BeO (F$\bar{4}$3m, cubic) / PBE (remark: without LO-TO splitting) / highest optical phonon frequency at Γ: 703 cm⁻¹ [expt.: BeO (bromellite, P63mc): highest zone-centre phonon 1097 cm⁻¹ (Raman)]
C15 Au$_2$Na / PBEsol (remark: without LO-TO splitting) / highest optical phonon frequency at Γ: 208 cm⁻¹
W$_3$Nb (Pm$\bar{3}$m, cubic) / PBE (remark: without LO-TO splitting) / highest optical phonon frequency at Γ: 222 cm⁻¹
KTaO3 (Pm-3m), +1% biaxial strain in the (001) plane / PBEsol (remark: without LO-TO splitting) / highest optical phonon frequency at Γ: 534 cm⁻¹ [expt.: unstrained KTaO3 (Pm-3m): highest zone-centre phonon 543 cm⁻¹ (powder, 300 K, infrared reflectivity)]
ZnCdSe$_2$ (R3m, rhombohedral), using the MgZnSe$_2$ cell parameters / PET-OMAD-S (machine-learned potential) (remark: without LO-TO splitting) / highest optical phonon frequency at Γ: 225 cm⁻¹
TiAl3-type Ga$_3$Nb / PET-OMAD-S (machine-learned potential) (remark: without LO-TO splitting) / highest optical phonon frequency at Γ: 236 cm⁻¹
A15 Mo$_3$Ge / PET-OMAD-S (machine-learned potential) (remark: without LO-TO splitting) / highest optical phonon frequency at Γ: 272 cm⁻¹
SnHfS$_2$Se$_2$ (P3m1, trigonal), under biaxial strain of -1.5% in the (0001) plane / PBE+D3(BJ) (remark: without LO-TO splitting) / highest optical phonon frequency at Γ: 337 cm⁻¹
L12 Ga$_3$Sc, under biaxial strain of -1.5% in the (111) plane / PET-OMAD-S (machine-learned potential) (remark: without LO-TO splitting) / highest optical phonon frequency at Γ: 263 cm⁻¹
CsSbO$_3$H$_2$ (P2$_1$/m, monoclinic) / HSE06 (remark: without LO-TO splitting) / highest optical phonon frequency at Γ: 3134 cm⁻¹
GaInN$_2$ (Pmc2$_1$, orthorhombic), uniaxial [010] strain of -1.5% / PBEsol (remark: without LO-TO splitting) / highest optical phonon frequency at Γ: 651 cm⁻¹
LiI (Cmcm, orthorhombic) / PBEsol (remark: without LO-TO splitting) / highest optical phonon frequency at Γ: 250 cm⁻¹ [expt.: LiI (Fm-3m): highest zone-centre phonon 144 cm⁻¹ (film, far-infrared transmission)]
ZnCuN (F$\bar{4}$3m, cubic) / MACE-MPA-0 (machine-learned potential) (remark: without LO-TO splitting) / highest optical phonon frequency at Γ: 170 cm⁻¹
ferroelectric KDP (KH$_2$PO$_4$) / r2SCAN (remark: without LO-TO splitting) / highest optical phonon frequency at Γ: 2616 cm⁻¹
D022 Al$_3$Ti (I4/mmm, tetragonal), under biaxial strain of +0.75% in the (001) plane / PBE (remark: without LO-TO splitting) / highest optical phonon frequency at Γ: 333 cm⁻¹
Al$_2$BP$_3$ (I$\bar{4}$m2, tetragonal), uniaxial [100] strain of -0.5% / PBEsol (remark: without LO-TO splitting) / highest optical phonon frequency at Γ: 642 cm⁻¹
HgBaO$_2$ (P$\bar{6}$m2, hexagonal) / HSE06 (remark: without LO-TO splitting) / highest optical phonon frequency at Γ: 668 cm⁻¹
Sn2GeSi (P-4m2) / GFN1-xTB (tight binding) (remark: without LO-TO splitting) / highest optical phonon frequency at Γ: 339 cm⁻¹
MgO (Fm$\bar{3}$m, cubic) / LDA (remark: without LO-TO splitting) / highest optical phonon frequency at Γ: 409 cm⁻¹ [expt.: highest zone-centre phonon 396 cm⁻¹ (rocksalt, single crystal, 300 K, infrared spectroscopic ellipsometry)]
Pr$_2$O$_3$ (P$\bar{4}$m2, tetragonal) / r2SCAN (remark: without LO-TO splitting) / highest optical phonon frequency at Γ: 539 cm⁻¹ [expt.: Pr2O3 (P-3m1): highest zone-centre phonon 413 cm⁻¹ (single crystal, Raman spectroscopy)]
B1 NbC, under biaxial strain of +1.6% in the (111) plane / r2SCAN (remark: without LO-TO splitting) / highest optical phonon frequency at Γ: 495 cm⁻¹ [expt.: unstrained NbC (Fm-3m): zone-centre TO phonon 17 THz, or 567 cm⁻¹ (zone-centre optical mode, TO and LO not distinguished)]
CsCl-type HgLi / PBEsol (remark: without LO-TO splitting) / highest optical phonon frequency at Γ: 277 cm⁻¹
cobalt blue (Al$_2$CoO$_4$), under biaxial strain of +1.2% in the (001) plane / PET-OMat-S (machine-learned potential) (remark: without LO-TO splitting) / highest optical phonon frequency at Γ: 735 cm⁻¹ [expt.: unstrained Al2CoO4 (Fd-3m): highest zone-centre phonon 751 cm⁻¹ (powder, Raman)]
In$_2$Sc$_2$YN$_5$ (Imm2, orthorhombic), under biaxial strain of -0.8% in the (001) plane / r2SCAN (remark: without LO-TO splitting) / highest optical phonon frequency at Γ: 617 cm⁻¹
Mo2O6·H2O (R3) / r²SCAN+rVV10 (remark: without LO-TO splitting) / highest optical phonon frequency at Γ: 3471 cm⁻¹
AlBP$_2$ (R3m, rhombohedral) / PBEsol (remark: without LO-TO splitting) / highest optical phonon frequency at Γ: 707 cm⁻¹
HfTe (P-6m2) / SevenNet-0 (machine-learned potential) (remark: without LO-TO splitting) / highest optical phonon frequency at Γ: 169 cm⁻¹
HfGeO$_4$ (Cmmm, orthorhombic) / PBEsol (remark: without LO-TO splitting) / highest optical phonon frequency at Γ: 800 cm⁻¹
CdCl$_2$ (R$\bar{3}$m, rhombohedral) / PBE+D3(BJ) (remark: without LO-TO splitting) / highest optical phonon frequency at Γ: 225 cm⁻¹
Ag$_2$KSbS$_4$ (I$\bar{4}$2m, tetragonal) / r2SCAN (remark: without LO-TO splitting) / highest optical phonon frequency at Γ: 373 cm⁻¹
TlIBr$_2$ (R$\bar{3}$m, rhombohedral) / r²SCAN+rVV10 (remark: without LO-TO splitting) / highest optical phonon frequency at Γ: 166 cm⁻¹
Ca$_5$Si$_2$N$_6$ (C2/m, monoclinic) / r2SCAN (remark: without LO-TO splitting) / highest optical phonon frequency at Γ: 809 cm⁻¹